normal spinel MgAl2O4: calculated and measured properties

### Formation energy
| source | value | notes |
|---|---|---|
| r²SCANh | -3.284 eV/atom | calculated |
| PBE | -2.952 eV/atom | calculated |
| MACE-MPA-0 (a learned potential that was trained on PBE), at its own relaxed structure and not DFT's | -2.926 eV/atom | calculated |
| r²SCAN | -3.254 eV/atom | calculated |
| vdW-DF3-opt2 | -3.205 eV/atom | calculated |
| rev-vdW-DF2 | -3.171 eV/atom | calculated |
| MS2 | -3.102 eV/atom | calculated |
| BEEF-vdW | -2.998 eV/atom | calculated |
| RPA@r²SCAN | -3.36 eV/atom | calculated |
| HSE06 | -3.105 eV/atom | calculated |
| PBEsol | -3.055 eV/atom | calculated |
| PBE0 | -3.121 eV/atom | calculated |
| r²SCAN+D3(BJ) | -3.362 eV/atom | calculated |
| LDA | -3.35 eV/atom | calculated |
| experiment | -2303.6 kJ/mol, or -3.4107 eV/atom | formation enthalpy, spinel, 298 K |

### Heat capacity at 300 K
| source | value | notes |
|---|---|---|
| r²SCAN, quasi-harmonic to first order, at constant pressure, with the electrons' part, if any | 116.2 J/(K mol MgAl2O4) | calculated |
| r²SCAN | 116.2 J/(K mol MgAl2O4) | calculated |
| a learned potential, quasi-harmonic to first order, at constant pressure, without any electrons' part, on a structure that the potential relaxed and DFT didn't | 114.8 J/(K mol MgAl2O4) | calculated |
| experiment | 116 J/(mol K) | heat capacity, spinel, 288 to 319 K |

### C44
| source | value | notes |
|---|---|---|
| LDA | 149 GPa | calculated |
| RPBE | 138 GPa | calculated |
| PBE+D3 | 144 GPa | calculated |
| PBEsol | 142 GPa | calculated |
| PBE | 141 GPa | calculated |
| HSE06 | 154 GPa | calculated |
| rVV10 | 141 GPa | calculated |
| r²SCAN+rVV10 | 154 GPa | calculated |
| r²SCAN | 154 GPa | calculated |
| MACE-MPA-0 (machine-learned potential) | 140.4 GPa | calculated |
| B3LYP | 155 GPa | calculated |
| revPBE | 138 GPa | calculated |
| r²SCAN+D3 | 156 GPa | calculated |
| PBE0 | 154 GPa | calculated |
| experiment | 157.58 GPa | spinel, single crystal, 298 K |

### Debye temperature
| source | value | notes |
|---|---|---|
| LAK | 863 K | calculated |
| LDA | 829 K | calculated |
| SG4 | 822.7 K | calculated |
| PBE | 809 K | calculated |
| r²SCANh | 866 K | calculated |
| r²SCAN | 848 K | calculated |
| PBE0 | 857 K | calculated |
| revPBE+D3 | 805 K | calculated |
| PBEsol | 823.5 K | calculated |
| r²SCAN+D4 | 846 K | calculated |
| PET-OMat-S (machine-learned potential) | 841.6 K | calculated |
| HSE06 | 858 K | calculated |
| r²SCAN+rVV10 | 843 K | calculated |
| HSEsol | 858 K | calculated |
| experiment | 864 K | spinel, single crystal, 298 K, from elastic constants, natural, quenched, cation-disordered |
| experiment | 887 K | spinel, from elastic constants |

### Static dielectric constant
| source | value | notes |
|---|---|---|
| PBE+D3 | 8.31 | calculated |
| HSEsol | 7.77 | calculated |
| PBE0 | 7.98 | calculated |
| r²SCAN+D4 | 7.83 | calculated |
| r²SCAN+D3 | 7.79 | calculated |
| r²SCANh | 7.79 | calculated |
| BLYP | 8.87 | calculated |
| RPBE | 8.95 | calculated |
| PBE | 8.507 | calculated |
| LDA | 8.03 | calculated |
| r²SCAN | 7.9 | calculated |
| PBEsol | 8.162 | calculated |
| B3LYP | 8.24 | calculated |
| HSE06 | 8 | calculated |
| experiment | 8 | spinel, single crystal, at 1 MHz |
| experiment | 7.9 | polycrystal, 96.6% dense, 295 K, Hakki-Coleman microwave resonator |
| experiment | 8.4 | spinel |

### Grüneisen parameter at 300 K
| source | value | notes |
|---|---|---|
| r²SCAN | 1.15 | calculated |
| a learned potential, quasi-harmonic to first order, on a structure that the potential relaxed and DFT didn't | 1.12 | calculated |
| r²SCAN, quasi-harmonic to first order | 1.15 | calculated |
| experiment | 1.17 | 300 K, resonant-sphere elastic moduli with measured thermal expansion |
| experiment | 1.4 | spinel, high-temperature limit |

### Transverse speed of sound
| source | value | notes |
|---|---|---|
| PBEsol | 5.263 km/s | calculated |
| vdW-DF3-opt2 | 5.33 km/s | calculated |
| vdW-DF-cx | 5.26 km/s | calculated |
| SCAN | 5.48 km/s | calculated |
| HSE06 | 5.467 km/s | calculated |
| r²SCAN+D3 | 5.45 km/s | calculated |
| revTPSS | 5.29 km/s | calculated |
| rVV10 | 5.32 km/s | calculated |
| r²SCAN+D4 | 5.46 km/s | calculated |
| PET-OMat-S (machine-learned potential) | 5.431 km/s | calculated |
| MS2 | 5.41 km/s | calculated |
| PBE | 5.3 km/s | calculated |
| r²SCAN | 5.47 km/s | calculated |
| LDA | 5.32 km/s | calculated |
| experiment | 5.65 km/s | spinel, isotropic polycrystalline average |
| experiment | 5.522 km/s | spinel, single crystal, 298 K, natural spinel disordered by heat treatment, isotropic average from single-crystal elastic constants, resonant ultrasound |

### Lattice thermal conductivity at 300 K
| source | value | notes |
|---|---|---|
| PET-OMAD-S+D3(BJ) (machine-learned potential) | 34.1 W/(m K) | calculated |
| Slack's formula on r²SCAN+rVV10's elastic constants | 17.29 W/(m K) | calculated |
| Slack's formula on r²SCAN's elastic constants | 17.8 W/(m K) | calculated |
| r²SCAN | 37.53 W/(m K) | calculated |
| Boltzmann equation in r²SCAN+rVV10 | 37.03 W/(m K) | calculated |
| PBEsol | 34.15 W/(m K) | calculated |
| PET-MAD-S 1.6 (machine-learned potential) | 33.24 W/(m K) | calculated |
| Boltzmann equation in the hybrid HSE06 | 36.1 W/(m K) | calculated |
| Boltzmann equation in PET-MAD, on a structure that the potential relaxed and DFT didn't, by the Boltzmann equation in a learned potential | 33.57 W/(m K) | calculated |
| Boltzmann equation in r²SCAN | 35.79 W/(m K) | calculated |
| Boltzmann equation in r²SCAN+U | 35.91 W/(m K) | calculated |
| Boltzmann equation in PBEsol | 33.25 W/(m K) | calculated |
| PET-MAD-S 1.6+D3(BJ) (machine-learned potential) | 36.34 W/(m K) | calculated |
| PET-OMAD-S (machine-learned potential) | 30.62 W/(m K) | calculated |
| experiment | 14.6 W/(m K) | thermal conductivity, spinel, 298 K |
| experiment | 15.1 W/(m K) | thermal conductivity, spinel, ceramic |

### Electronic dielectric constant
| source | value | notes |
|---|---|---|
| r²SCAN with independent particles and HSE06's gap, on the r²SCAN structure | 2.78 | calculated |
| PBE0 | 2.86 | calculated |
| B3LYP | 2.84 | calculated |
| PBEsol+D3(BJ) | 3.076 | calculated |
| PBE | 3.069 | calculated |
| r²SCAN | 2.9 | calculated |
| PBEsol | 3.084 | calculated |
| LDA | 3.08 | calculated |
| r²SCAN+D3(BJ) | 2.897 | calculated |
| r²SCAN, on the r²SCAN+D4 structure | 2.9 | calculated |
| PBE+D3 | 3.08 | calculated |
| HSE06 | 2.87 | calculated |
| BLYP | 3.02 | calculated |
| RPBE | 3.09 | calculated |
| experiment | 2.96 | square of refractive index |
| experiment | 2.77 | 300 K, infrared reflectance |
| experiment | 3 | from n squared |

### C11
| source | value | notes |
|---|---|---|
| revTPSS | 265 GPa | calculated |
| B3LYP | 279 GPa | calculated |
| LDA | 283 GPa | calculated |
| PBE | 255 GPa | calculated |
| r²SCAN | 283 GPa | calculated |
| SG4 | 267.5 GPa | calculated |
| BLYP | 252 GPa | calculated |
| HSE06+D3 | 293 GPa | calculated |
| PBEsol | 265.8 GPa | calculated |
| PBE0 | 284 GPa | calculated |
| HSE06 | 284 GPa | calculated |
| HSEsol | 291 GPa | calculated |
| vdW-DF3-opt2 | 266 GPa | calculated |
| MS2 | 281 GPa | calculated |
| experiment | 282 GPa | spinel, single crystal, 298 K, adiabatic |